DFT results

crystal  space group  case  method  remark  result  lab value
CmNi2Pt3  P6/mmm, no. 191  -  r²SCAN  -  electric field gradient V_zz at Ni 1.12 ×10²¹ V/m²; EFG asymmetry parameter η at the Ni site 0.00; absolute value of eQV_zz/h at the nickel nucleus 4.37 MHz; max. NQR freq. (Ni) 2.19 MHz  -
alpha-NaCuPO4  -  -  r²SCAN  -  magnetization M 0.00 μB/atom  -
C9H14BrN  P2_1, no. 4  -  r2SCAN+rVV10  -  electric field gradient V_zz at N 1.53 ×10²¹ V/m²; EFG asymmetry parameter η at the N site 0.42; absolute value of eQV_zz/h at the nitrogen nucleus 0.759 MHz; max. NQR freq. (N) 0.648 MHz; electric field gradient V_zz at Br 5.72 ×10²¹ V/m²; EFG asymmetry parameter η at the Br site 0.60  -
La4Si2O7S3  I4_1/amd, no. 141  zirconium-on-lanthanum substitution (ZrLa), site 16h at 0 0.01 0.34  r2SCAN with HSE06 band edges  further charges may be stable  ZPL energy for hole capture by the 0 charge state 2.76 eV; d_FC (hole capture, initial charge state 0) 0.99 eV; avg. phonon energy (h⁺ capture at q = 0) 29 meV; Huang–Rhys factor (lower bound) for hole capture in the 0 charge state 33.5; crossing-point barrier for nonradiative multiphonon hole capture by the center in charge state 0 0.80 eV; PL peak position for radiative hole capture by the 0 charge state 1.78 eV  -
Ca2MnPt7P3  I-4m2, no. 119  -  r²SCAN  -  d(log moment)/d(log volume) 0.18; B 164 GPa  -
La2Co2SiC  Immm, no. 71  -  r²SCAN  -  largest sphere-integrated spin magnetic moment 0.66 μ_B  -
Fr5AgBi2  R-3m, no. 166  -  r2SCAN+rVV10  -  calculated lowest direct bandgap 0.82 eV; calculated E_g^SOC 0.17 eV; calculated minimum direct band gap with spin-orbit coupling 0.48 eV  -
AgAu2Zn  Immm, no. 71  -  r²SCAN  -  volume-normalised absorption cross-section of a small spherical particle in water over 400–700 nm 26 μm²/μm³; volume-normalised absorption cross-section of a small spherical particle in water over 700–1350 nm 1.8 μm²/μm³  -
Pnma Ru2Si(010) on F-43m InAs(110)  -  -  r2SCAN+rVV10  this method failed a lab check: work of separation  work of separation W_sep 2.19 J m⁻²  -
K2NaAlAs2  Ibam, no. 72  -  r²SCAN  -  optical dielectric constant calculated with r2SCAN 5.75  -
SrRuO4Cl  P-1, no. 2  -  r²SCAN  -  300 K effective density of valence-band states N_V 4e+20 cm^-3; valence-band separation E_v1 − E_v2 within the VBM spin channel 0.01 eV; splitting between the highest spin-up and highest spin-down valence states 1.13 eV  -
millerite (nickel monosulfide)  R3m, no. 160  -  rVV10  -  local spin moment on Ni 0.00 μ_B  NiS (P63/mmc): ordered moment = 1.45 μB (powder, for Ni, 4.2 K, neutron diffraction)
hexagonal tungsten carbide  P-6m2, no. 187  -  r²SCAN  -  elastic stiffness constant C11 737 GPa; elastic stiffness constant C12 242 GPa; elastic stiffness constant C13 175 GPa; elastic stiffness constant C33 998 GPa; elastic stiffness constant C44 315 GPa  C11 = 720 GPa (single crystal, ultrasonic pulse-echo), C12 = 254 GPa (single crystal, ultrasonic pulse-echo), C13 = 267 GPa (single crystal), C33 = 972 GPa (single crystal, ultrasonic pulse-echo), C44 = 328 GPa (single crystal)
Ba2TeBr2F  Ibam, no. 72  -  r2SCAN+rVV10  -  electric field gradient V_zz at Br -3.37 ×10²¹ V/m²; EFG asymmetry parameter η at the Br site 0.03; absolute value of eQV_zz/h at the bromine nucleus 25.2 MHz; max. NQR freq. (Br) 12.6 MHz; electric field gradient V_zz at F 0.76 ×10²¹ V/m²; EFG asymmetry parameter η at the F site 0.62  -
In3GaSe4  Cmcm  -  SevenNet-0 (machine-learned potential)  -  E_f -0.49 eV per atom  -
barium orthotellurate (Ba3TeO6)  P2_1/c, no. 14  -  HSE  -  calculated VBM–CBM gap 5.19 eV  -